r2SCAN meta-GGA predicts that CaSc2O4 (Cmcm) (at 600 K) has a median phonon MFP for thermal transport of 8.5 nm, a median phonon group velocity (heat-carrying modes) of 4.2 km s⁻¹ and a median relaxation time of heat-carrying phonons of 1.9 ps.
GGA-PBEsol gives BaAg2Br8 (I422) (uniaxially strained by -1% along [110]) a lowest Γ-point phonon frequency excluding acoustic modes (imaginary reported as negative) of 33.42 cm^-1.
HSE06, as a correction to r2SCAN+rVV10 gives a SrBi2O4(100) slab (C2/m) a HSE06 ionization potential of the most stable surface of 5.23 eV and a surface electron affinity (EA) from the HSE06 hybrid functional of 1.51 eV.
r2SCAN+rVV10 predicts that BaSb2As (C2/m) has an average atomic basin volume of barium from Bader analysis of 28.6 Å^3, an average atomic basin volume of antimony from Bader analysis of 36.9 Å^3 and an average atomic basin volume of arsenic from Bader analysis of 28.2 Å^3.
r2SCAN+U gives beta-cobalt tetraborate an E_hull of 24 meV atom⁻¹ and a density ρ of 3.91 g cm⁻³.
r2SCANh gives Ag2ZnGa2S5 (Cm) a calculated E_gap of 1.63 eV.
r2SCAN meta-GGA predicts that Ta4WCr (P4/mmm) has a log-log slope of magnetic moment versus volume of 6.14 and a bulk modulus (K) of 218 GPa.
r2SCAN meta-GGA predicts that ScNi5 (F-43m) has a Re εr at 633 nm wavelength of -10 and an imaginary dielectric function ε2(633 nm) of 24.
r2SCAN meta-GGA gives HfCo6Ga5 (Cmmm) a per-atom electron population of the occupied Hf(5d) states of 3.2, a barycentre of the filled part of the Hf 5d band referenced to the Fermi energy of -3.21 eV, a per-atom electron population of the occupied Co(3d) states of 8.0, a barycentre of the filled part of the Co 3d band referenced to the Fermi energy of -2.02 eV, a per-atom electron population of the occupied Ga(4s) states of 1.1 and a barycentre of the filled part of the Ga 4s band referenced to the Fermi energy of -7.69 eV.
r2SCAN meta-GGA gives LaIn(AsO4)2 (I-4) an electron band mass of 0.35 mₑ.
r2SCAN+U gives cobalt(II) metavanadate (Amm2) an energy offset ΔE to the next same-spin valence band of 0.24 eV.
r2SCAN meta-GGA gives Sc4RuInGa2 (R-3m) a per-atom electron population of the occupied Sc(3d) states of 1.9, a barycentre of the filled part of the Sc 3d band referenced to the Fermi energy of -2.05 eV, a per-atom electron population of the occupied Ru(4d) states of 7.4, a barycentre of the filled part of the Ru 4d band referenced to the Fermi energy of -2.34 eV, a per-atom electron population of the occupied In(5s) states of 1.2 and a barycentre of the filled part of the In 5s band referenced to the Fermi energy of -6.25 eV.
r2SCAN+rVV10 predicts that CsCuPSe3 (P2_1/c) has a formation enthalpy of -0.64 eV per atom.
r2SCAN shifted to the HSE06 gap predicts that CuTiTeO6 (C2/c) has a refractive index at 589 nm nearly normal to the ab plane of 2.09, a b-axis refractive index at 589 nm of 2.15 and a refractive index for 589 nm light polarised at an angle of 5° to the a-axis of 2.22.
r2SCAN meta-GGA gives MoCr2Ga (P4_2/mmc) a Vzz(Mo) of 10.4 ×10²¹ V/m², a η of the EFG at Mo of 0.43, an abs(CQ) for Mo of 5.51 MHz, a highest Mo NQR frequency of 1.60 MHz, a Vzz(Cr) of 2.92 ×10²¹ V/m² and a η of the EFG at Cr of 0.87.
HSE06 hybrid DFT predicts that ScHfRuFe (F-43m) has an elastic modulus C44 of 83.45 GPa, a Poisson's ratio (Voigt–Reuss–Hill average) of 0.255, a speed of sound (longitudinal, polycrystalline) of 5.467 km s⁻¹, an aggregate shear-wave velocity VS of 3.136 km s⁻¹ and a Debye temperature (elastic) of 412.9 K.
r2SCAN meta-GGA predicts that Ga3BP4 (Amm2) has a volume per atom of 18.0 Å³ per atom.
r2SCAN+rVV10 gives amorphous Si0.62B0.31Al0.07O1.81 (remark: a learned potential made the glass) a minimum thermal conductivity κ_min at room temperature from the Cahill model of 1.0 W/(m K), a Cahill–Pohl κ_min(T → ∞) of 1.1 W/(m K), a longitudinal acoustic velocity of 5.41 km s⁻¹ and a transverse sound speed cT of 3.22 km s⁻¹.
r2SCAN meta-GGA gives ordered Hf0.25Ti0.75O2 (C222) a volume per atom of 12.1 Å³ per atom.
r2SCAN+rVV10 with HSE06 band edges gives CoF2(100) grown on YPtSb(110) a ΔEv (CoF2 relative to YPtSb) of -3.27 eV and a ΔEc (CoF2 relative to YPtSb) of 1.06 eV.
r2SCAN meta-GGA gives molybdenum monophosphide (I4_1md) a ħΩ_p of 4.6 eV, a square root of the mean-square Fermi velocity of 0.43 ×10⁶ m/s, a total density of states at EF (spin up + spin down) of 0.64 per eV per atom, a λ of 0.56, a transport e-ph coupling strength (λtr) of 0.61 and a phonon energy at which the cumulative transport electron-phonon coupling reaches half its total of 24 meV.
r2SCAN+U predicts that MgMn3CrO8 (Cm) has a bulk modulus divided by modulus of rigidity of 2.14, a speed of longitudinal sound waves of 7.26 km s⁻¹, a transverse elastic wave velocity vt of 3.89 km s⁻¹, a Debye-averaged speed of sound of 4.35 km s⁻¹, a Debye temperature of 583 K and a minimum phonon thermal conductivity of 1.7 W/(m K).
r2SCAN+rVV10 gives C18H26Cl2N2 (P-1) a formation enthalpy of -0.17 eV per atom.
HSE06 hybrid DFT gives ordered Mg0.25Zn0.75O (P-43m) a calculated minimum vertical gap between the valence and conduction bands of 3.06 eV. When Mg0.25Zn0.75O (alloy, wurtzite, P63mc) is measured, the band gap is 3.8 eV (film, 300 K, optical absorption).